{"compound": "perovskite bismuth indate", "space_group": "No. 33", "system": "In antisite on the Bi site, in the growth regime where the defect forms most readily", "method": "r2SCAN with HSE06 band edges", "remark": "further charges may be stable", "defect formation energy with EF halfway between the VBM and CBM [eV]": 0.84}
{"compound": "RhPd3Si4", "space_group": "Pm", "method": "DFT (r2SCAN)", "reflectivity for light of wavelength 450 nm [%]": 48, "reflectivity for light of wavelength 550 nm [%]": 45, "reflectivity for light of wavelength 633 nm [%]": 46, "reflectivity for light of wavelength 650 nm [%]": 46}
{"compound": "tetragonal Au1 Ta1 Ti1", "space_group": "No. 129", "method": "DFT (r2SCAN)", "modulus of rigidity [GPa]": 64.0, "modulus of elasticity in tension [GPa]": 170, "Poisson's ratio σ": 0.33, "mass density [g/cm^3]": 13.7, "incompressibility K [GPa]": 169, "A^U": 0.61}
{"compound": "cubic Mg1 Pd2 Zn1", "space_group": "No. 221", "method": "r2SCAN+SOC", "relative energy vs. Fm3̄m ordering [meV/atom]": 3.361}
{"compound": "monoclinic Bi1 In4", "space_group": "No. 12", "system": "(001) surface plane, film 16.5 angstroms in thickness", "method": "HSE12s", "remark": "doubtful", "density of states within about 0.2 eV of the Fermi energy [states/eV per atom]": 0.416}
{"compound": "orthorhombic Ho2 Ni1 Sn6", "space_group": "No. 65", "system": "(010) surface plane, Ho termination above Sn", "method": "DFT (r2SCAN)", "workfunction [eV]": 2.8}
{"compound": "tetragonal Au4 Mg1 Ti1", "space_group": "No. 123", "method": "PET-OMAD-S (machine-learned potential)", "remark": "without LO-TO splitting", "ω_max(Γ) [cm^-1]": 247}
{"compound": "SrLa4Si3O13", "space_group": "P63", "method": "DFT (r2SCAN)", "electron effective mass in the ab plane [mₑ]": 19, "effective electron mass in the c direction [mₑ]": 22}
{"compound": "tetragonal thallium monosulfide", "space_group": "No. 140", "method": "revPBE+D3", "unit-cell edge length a [Å]": 7.738, "unit-cell parameter c [Å]": 6.868, "measured": "a = 7.787, c = 6.807 Å (synthetic)"}
{"compound": "tetragonal Cd1 Se5 Zn4", "space_group": "No. 119", "method": "DFT (r2SCAN)", "remark": "signs depend on the cell's orientation", "NLO coefficient d31 [pm/V]": -25.8}
{"compound": "triclinic Ba1 La1 O6 Ru1 Zn1", "space_group": "No. 1", "method": "DFT (r2SCAN)", "Ba-site Vzz [×10²¹ V/m²]": -6.37, "(Vxx − Vyy)/Vzz at the Ba site": 0.24, "modulus of the barium nuclear quadrupole coupling e²Qq/h [MHz]": 36.4, "highest pure quadrupole resonance frequency of barium [MHz]": 18.4, "La-site Vzz [×10²¹ V/m²]": -9.65, "(Vxx − Vyy)/Vzz at the La site": 0.16}
{"compound": "tetragonal O1 Sc3 Sn1", "space_group": "No. 127", "system": "(100) surface plane, film 12.3 angstroms in thickness", "method": "DFT (PBEsol)", "workfunction [eV]": 2.8}
{"compound": "Ba2MgAu6Al", "space_group": "R-3m", "method": "DFT (r2SCAN)", "imaginary dielectric function ε2 (interband only) at 3 eV": 6.5, "imaginary dielectric function ε2 (interband only) at 5 eV": 4.5}
{"compound": "trigonal Ag1 Co1 Ni1", "space_group": "No. 156", "method": "EAM (force field)", "arithmetic mean of the Voigt and Reuss shear moduli [GPa]": 42.82, "Young's modulus E in the Hill approximation [GPa]": 116.2, "elastic tensor component C11 [GPa]": 205.2, "elastic tensor component C12 [GPa]": 104.5, "elastic tensor component C13 [GPa]": 92.68, "elastic tensor component C33 [GPa]": 228.2}
{"compound": "Sr(AsF6)(BF4)", "space_group": "Pnma", "method": "DFT (r2SCAN)", "electron DOS effective mass [mₑ]": 1.2, "effective density of states for electrons at room temperature [cm⁻³]": 3.4e+19, "energy separation to the next conduction band [eV]": 0.22, "effective mass of holes [mₑ]": 28, "density-of-states mass md* for holes [mₑ]": 14, "effective DOS Nv (T = 300 K) [cm⁻³]": 1.3e+21}
{"compound": "NaInSi₂O₆ clinopyroxene", "method": "DFT (r2SCAN)", "cell volume per atom [Å3/atom]": 12, "measured": "volume = 11.59 Å³/atom (diffraction)"}